DFT results

Calculations on gadolinium nickelate [R-3c] with r2SCAN yield a density of 8.27 g/cm³, an energy relative to the most stable decomposition products of 25 meV atom⁻¹, an energy of cohesion of 5.88 eV atom⁻¹ and a DOS at the Fermi level of 0.11 per eV per atom.
Calculations on In3GaP4 [P-4m2] with PET-OMAD-S (machine-learned potential) (remark: without LO-TO splitting) yield a highest optical phonon frequency at Γ of 337 cm-1.
With G0W0@r2SCAN, we obtain for lithium cyanamide [I4/mmm] (start: r²SCAN) a G0W0-corrected r2SCAN minimum direct band gap of 6.37 eV and a difference between the direct and fundamental band gaps (G0W0 from r2SCAN) of 0.00 eV.
Calculations on WMoC2 [P-6m2] with r2SCAN yield a ρab (phonon-limited, 300 K) of 9.593 uOhm cm, a phonon contribution to the c-axis resistivity at 300 K of 11.70 uOhm cm, an EPC constant λ of 0.170 and a mean free path of electrons at 300 K of 23.04 nm.
Calculations on ZrMoN2 [P-6m2] with r2SCAN yield a bulk resistivity at room temperature of 73.7 uOhm cm.
Calculations on Ag2Cu2O3 [I41/amd] with PBE yield a density of 6.74 g/cm³, an energy relative to the most stable decomposition products of 16 meV atom⁻¹ and an energy of cohesion of 3.42 eV atom⁻¹.
Calculations on sodium iodide [Fm-3m] with PBEsol yield a c44 of 6.84 GPa, a Poisson's ratio from the Hill-averaged bulk and shear moduli of 0.273, a vL (polycrystal) of 2.808 km/s, a transverse elastic wave velocity in the polycrystal of 1.568 km/s and a θD from the mean sound velocity of 162.6 K. As measured, it has a C44 of 7.33 GPa (single crystal, 300 K), a Poisson's ratio of 0.28, a longitudinal speed of sound of 2.731 km/s (NaCl structure, polycrystal, derived from elastic constants and density, VRH average), a transverse speed of sound of 1.518 km/s (NaCl structure, polycrystal, derived from elastic constants and density, VRH average) and a Debye temperature of 163 K (single crystal, calorimetric, specific heat from 2.4 to 8 K).
Calculations on CaRe2B6 [Immm] with PBE yield a density of 8.69 g/cm³, an energy relative to the most stable decomposition products of 73 meV atom⁻¹, an energy of cohesion of 6.45 eV atom⁻¹ and a DOS at the Fermi level of 0.22 per eV per atom.
Calculations on CoNbBr6 [C2] with r2SCAN+U+rVV10 (remark: the magnetic order is undecided) yield a net spin moment of 0.25 μB/atom.
With r2SCAN, we obtain for cuprous oxide [Pn-3m] an average volume per atom of 12.9 Å³/atom. In experiments on it, the volume is 12.97 Å³/atom (diffraction).
With PBEsol, we obtain for Mg2Ni6B [Fm-3m] a density of 6.83 g/cm³ and a DOS at the Fermi level of 0.95 per eV per atom.
Calculations on potassium aluminate [I-42d] with HSE06 yield a calculated minimum direct energy gap of 5.75 eV, a density of 2.82 g/cm³ and an energy relative to the most stable decomposition products of -143 meV atom⁻¹.
Calculations on CaWO4 [I41/a] with PBE yield an E_f of -2.64 eV atom⁻¹. In experiments on it, the formation enthalpy is -1645.2 kJ/mol (single crystal, 298 K).
Calculations on Pb2HgTe3 [P-3m1] with PBEsol yield a lowest optical phonon frequency at Γ (imaginary shown as negative) of 39.08 cm-1.
Calculations on KMnF3 [I4/mcm] with r2SCAN+U yield a density of 3.43 g/cm³ and an energy relative to the most stable decomposition products of -30 meV atom⁻¹. In the lab, KMnF3 (perovskite, Pm-3m) shows a density of 3.42 g/cm³.
With r2SCAN, we obtain for KAgZnS2 [P3m1] a net spin moment of 0.00 μB/atom.
With PET-OMAD-S (machine-learned potential), we obtain for ScInN2 [P3m1] an average volume per atom of 14.8 Å³/atom.
Calculations on Ti8FeRh3 [P4/mmm] with r2SCAN yield a density of 6.91 g/cm³, an energy relative to the most stable decomposition products of 21 meV atom⁻¹, an energy of cohesion of 5.39 eV atom⁻¹ and a DOS at the Fermi level of 0.55 per eV per atom.
Calculations on NbCu2Ir [P4/mmm] with LDA yield an average volume per atom of 13.3 Å³/atom.
With r2SCAN+rVV10, we obtain for BPS3 [P213] a density of 1.96 g/cm³ and an energy of cohesion of 4.13 eV atom⁻¹.
Calculations on K2CaGe2Te2O12 [C2/m] with HSE06+D3 yield a net spin moment of 0.00 μB/atom.
With PBE, we obtain for InBN2 [P-4m2] a conduction-band effective mass of 0.16 m₀.
Calculations on CaMgZn [Pnma] (wavelength: 350, thickness: 10) with PBEsol yield a color coordinate b* of 7, a metric chroma (C*) of 7, a flat-surface absorptance averaged over the solar spectrum of 22 %, a T_vis (daylight, 10 nm thick film) of 42 %, a width of the photon-energy interval showing hyperbolic behaviour of 0.00 eV and a reflectance difference between polarizations at 350 nm of 4 points.
With HSE06, we obtain for LiLaCdAs2 [P-3m1] a calculated VBM–CBM gap of 1.09 eV.
With HSE06, we obtain for GaAl3As4 [P-43m] (lattice parameters set to InAl3As4 values) a calculated VBM–CBM gap of 1.72 eV. As measured, unstrained Ga0.25Al0.75As (alloy, F-43m) has a band gap of 2.0 eV (300 K, indirect, Schottky barrier photoresponse).
With r2SCAN, we obtain for Ti2SnB2 [P-6m2] a line resistivity at 8 nm linewidth and 300 K (square cross-section, r2SCAN) of 25.1 uOhm cm.
Calculations on aluminum metaborate [Imm2] with r2SCAN yield a density of 1.81 g/cm³, an energy relative to the most stable decomposition products of 128 meV atom⁻¹ and an energy of cohesion of 6.55 eV atom⁻¹.
Calculations on CrB-type calcium monosilicide [Cmcm] with revPBE (remark: doubtful) yield a mean carrier speed at the Fermi energy of 3.454 10⁵ m/s.
With PBEsol, we obtain for CaMg2Pt2 [P4/mmm] a lowest principal resistivity ρ_min at 300 K (phonon scattering only) of 7.26 uOhm cm and a maximum-to-minimum directional resistivity ratio of 1.06.
Calculations on YInN2 [P-4m2] with PBEsol yield a c13 of 109.3 GPa, a c33 of 137.9 GPa, a c44 of 42.68 GPa, a Poisson's ratio from the Hill-averaged bulk and shear moduli of 0.376, a vL (polycrystal) of 5.374 km/s and a transverse elastic wave velocity in the polycrystal of 2.394 km/s.
With MACE-MPA-0 (machine-learned potential), we obtain for GaB2N2P [I-4m2] a lowest optical phonon frequency at Γ (imaginary shown as negative) of 170.7 cm-1.
With optB88-vdW, we obtain for zinc-blende BP [F-43m] (+1.12% shear strain between [110] and [001]) a hole effective mass (harmonic mean over directions) of 0.294 m₀, a ΔE vs. the undeformed cell of 0.808 meV atom⁻¹ and a shear stress τ of 1.972 GPa.